rutile IrO2 by PET-OMAD-S (machine-learned potential) -> volume per atom 10.5 Å³/atom [expt.: volume = 10.68 Å³/atom (diffraction)]
B2NP [P3m1], +1.5% biaxial strain in the (0001) plane by r²SCAN -> harmonic mean of the directional hole effective masses 0.314 m₀
γ-CuTi-type ZrAg by LDA -> mean density of states in a window of roughly ±0.2 eV centred on E_F 0.562 states/eV per atom, mean carrier speed at the Fermi energy 4.972 10⁵ m/s
hexagonal Ti2ZnN [P6_3/mmc] by a learned potential, on slabs that it relaxed and DFT didn't -> Wulff-averaged surface energy from slabs optimized by a machine learning interatomic potential without DFT relaxation 2.26 J/m2, fractional contribution of the dominant facet family to the Wulff surface area, using MLFF-relaxed rather than DFT-relaxed slabs 42 %, Wulff shape flatness (MLIP-relaxed slabs, no DFT relaxation) 1, equilibrium crystal shape (ECS) elongation from MLFF-relaxed slabs without DFT relaxation 1, equilibrium morphology sphericity (slabs optimised by ML potential, not by DFT) 0.95
cubic VWSi [F-43m] by PET-OMat-S (machine-learned potential) (remark: without LO-TO splitting) -> ω_max(Γ) 252 cm⁻¹
NbTaMo2 [Fm-3m], on the lattice of NbWMo2 by GGA-PBE -> mean density of states in a window of roughly ±0.2 eV centred on E_F 0.585 states/eV per atom, mean carrier speed at the Fermi energy 8.088 10⁵ m/s
LaPt2Sn [P63/mmc] by r²SCAN -> ρ_calc 12.11 g cm⁻³, ΔE vs. competing phases 54 meV per atom, cohesion energy 5.65 eV atom⁻¹, total density of states (TDOS) at E_F 0.50 per eV per atom
full-Heusler YPd2Bi, compare: mixture by LDA -> volume in the local-density approximation 19.36 Å³/atom, LDA formation energy -0.767 eV atom⁻¹
rhombohedral CuNbO3 [R-3c] by LDA (VWN) (remark: doubtful) -> harmonic mean of the directional hole effective masses 2.010 m₀
half-Heusler TiNiSb by r²SCAN -> maximum atomic magnetic moment μ_max 0.45 μ_B, spontaneous magnetization 0.00 T, abs(P(E_F)) 0.0 %, ferromagnetic stabilization energy relative to the lowest competing magnetic order -9 meV per magnetic atom
monoclinic ZrCl2 [C2/m] by r2SCAN+D4 -> E_f -1.92 eV atom⁻¹ [expt.: ZrCl2 (phase not stated): formation enthalpy = -1.73 eV/atom (single crystal, 298.15 K)]
hexagonal Co3Zn [P6_3/mmc] by GGA-PBE -> ρ_calc 8.71 g cm⁻³, ΔE vs. competing phases 75 meV per atom, cohesion energy 3.99 eV atom⁻¹, total density of states (TDOS) at E_F 1.35 per eV per atom
Na3NiH5 [P4/nmm] by r²SCAN -> ρ_calc 2.25 g cm⁻³, cohesion energy 2.41 eV atom⁻¹
ScSbO4 [Cmmm] by r²SCAN -> slope of wavenumber versus pressure for the highest mode at the Brillouin zone centre 5.71 cm⁻¹ per GPa, −∂ln ω/∂ln V of the highest-frequency phonon at Γ 1.38, pressure coefficient of the highest-frequency Raman mode 5.71 cm⁻¹ per GPa, minimum Grüneisen parameter of zone-center modes above 50 cm⁻¹ -5.41, B (hydrostatic compression) 187 GPa, highest Γ-point phonon frequency without LO–TO splitting 772 cm⁻¹
375 °C-annealed GaP with a GaAs content of 20% and mercury doping of 10^16.5 cm⁻³ (growth conditions: 725 °C, anion share 0, 10^−1.5 bar hydrogen) by VASP (PBEsol with hybrid band edges) (remark: in holes, at the solubility limit) -> log₁₀(doping limit/cm⁻³) 15.56
orthorhombic TlInCl2 [Pmmn] by r2SCAN+rVV10 -> ρ_calc 5.57 g cm⁻³, ΔE vs. competing phases 38 meV per atom, cohesion energy 3.00 eV atom⁻¹